Ag2CuSiS2Se2 (C2) by vdW-DF3-opt2 (remark: doubtful: it includes the strain energy of another functional's geometry) => formation energy -0.29 eV/atom
YZrGa (P4/nmm) by DFT-r2SCAN => mean Bader basin volume (Y) 18.3 Å³, mean Bader basin volume (Zr) 20.6 Å³, mean Bader basin volume (Ga) 32.5 Å³
Fe3Rh2Pt (P4/mmm) by DFT-r2SCAN => states at Fermi level with spin-orbit coupling 0.52 per eV per atom, cohesive energy with spin-orbit coupling 5.14 eV/atom
CaIn8Bi6 (R-3) by r2SCAN+rVV10 => band centre from the Fermi level (filled shells, Bi 6p) -2.88 eV
Cs2GeOS2 (C2/m) by r2SCAN+rVV10 => electron mass (at 15° from c) 0.35 m_e, electron mass (at 15° from the normal to the bc plane) 0.45 m_e, electron mass (along b) 0.71 m_e
MnPd3Pt4 (C2/m) by DFT-r2SCAN => elastic constant (C46) -21.1 GPa
CaLaAuTe3 (C2/m) by r2SCAN+rVV10 => formation energy -1.33 eV/atom
scandium sesquiselenide (Sc2Se3) (Fddd), conduction-band electrons by r2SCAN + spin-orbit coupling (remark: The undoped crystal's own electrons and holes change the coefficient by 10 μV/K or more up to 10¹⁸ per cm³ at 900 K, and the second set's often at heavier doping and lower temperature too. Those values hang on the gap, and on giving electrons and holes the same relaxation time. r2SCAN usually makes a gap too narrow. HSE06 gives these bands a gap of 1.30 eV) => Seebeck coefficient at 300 K (doping 1e+18 per cm³) -522 μV/K, Seebeck coefficient at 300 K (doping 1e+19 per cm³) -326 μV/K, Seebeck coefficient at 300 K (doping 1e+20 per cm³) -147 μV/K, Seebeck coefficient at 300 K (doping 1e+21 per cm³) -33 μV/K
BaPtZn2Ge (I4mm) by DFT-r2SCAN => nearest neighbours (Pt–Ge) 2.54 Å, nearest neighbours (Pt–Zn) 2.62 Å, nearest neighbours (Ba–Ge) 3.41 Å
disodium diselenide (NaSe) (P63/mmc) by DFT-HSE06 => lattice constant a 4.685 Å, lattice constant c 10.80 Å, density 3.299 g/cm³, mean distance to the nearest neighbour 2.726 Å, shortest distance between two atoms 2.426 Å [experimental value: a = 4.685, c = 10.53 Å (X-ray rotation and powder photographs), density 3.35 g/cm³ (Li2O2 type)]
PtPd3Ni4 (Cm), FM spin arrangement by N12 (remark: doubtful: it includes the strain energy of another functional's geometry) => formation energy 0.01 eV/atom
CNH6F (R3m), +1.5% biaxial strain in (0001), no Poisson relaxation by r2SCAN+D3(BJ) => energy relative to the unstrained cell 0.807 meV/atom, mean in-plane stress, positive in tension 1.031 GPa
BaZn(BO3)F (P-6), Cl on O's site by r2SCAN with HSE06 band edges => zero phonon line (hole capture at charge 0) 4.62 eV, relaxation energy (hole capture at charge 0) 2.45 eV, mean phonon energy (hole capture at charge 0) 77 meV, lower bound on the Huang Rhys factor (hole capture at charge 0) 32.0, classical barrier to nonradiative capture (hole capture at charge 0) 0.48 eV, emission peak if radiative (hole capture at charge 0) 2.17 eV
Zr4FeCo (I422) by DFT-r2SCAN => volume 18.7 Å³/atom
CsRbIn2O2 (Cm) by DFT (LDA) => volume 24.7 Å³/atom
Cu2In2SeS3 (C2) by DFT-HSE06 => computed least direct gap 1.09 eV, computed band gap with spin-orbit coupling 1.08 eV, computed least direct gap with spin-orbit coupling 1.08 eV [experimental value: CuInS1.5Se0.5 (alloy, I-42d): band gap 1.3 eV (film, spray pyrolysis); CuInSe0.5S1.5 (alloy, I-42d): band gap 1.33 eV (film, 295 K, optical transmission)]
Ag6Al5 (P-1) by DFT-r2SCAN => volume 16.4 Å³/atom
Li2NiCo(PO4)2 (P21/m) by r2SCAN+U shifted to the HSE06 gap => onset of direct absorption at 1 per μm 5.17 eV, computed onset above band gap 0.56 eV, onset of direct absorption at 10 per μm 5.52 eV, direct absorption at 589 nm 0.00 per μm, efficiency of an ideal solar cell 0.5 μm thick by direct absorption 0.0 %
shandite-type Co3In2S2 by DFT-r2SCAN => mean on site force constant (Co) 184 N/m, mean on site force constant (In) 96 N/m, mean on site force constant (S) 190 N/m
CuScF5 (C2/c) by DFT-r2SCAN => mean on site force constant (Cu) 250 N/m, mean on site force constant (Sc) 287 N/m, mean on site force constant (F) 126 N/m
CaCo2SiP (I4mm) by PET-OMat-S (machine-learned potential) => lowest optical phonon at the zone centre (negative if imaginary) 207.2 cm⁻¹
YHf4Rh5 (P4/mmm) by DFT-r2SCAN => absorption of a small sphere in water (400 to 700 nm) 19 μm²/μm³, absorption of a small sphere in water (700 to 1350 nm) 7.4 μm²/μm³
La2Mn2O3Se2 (I4/mmm), V_Se× defect, selenium-rich environment by DFT-r2SCAN => formation energy 4.13 eV
cubic Laves phase SrIr2 by DFT-r2SCAN => sizes of spin moments (with spin-orbit coupling, Ir) 0.15 μB, net spin moment (with spin-orbit coupling) 0.28 μB per formula unit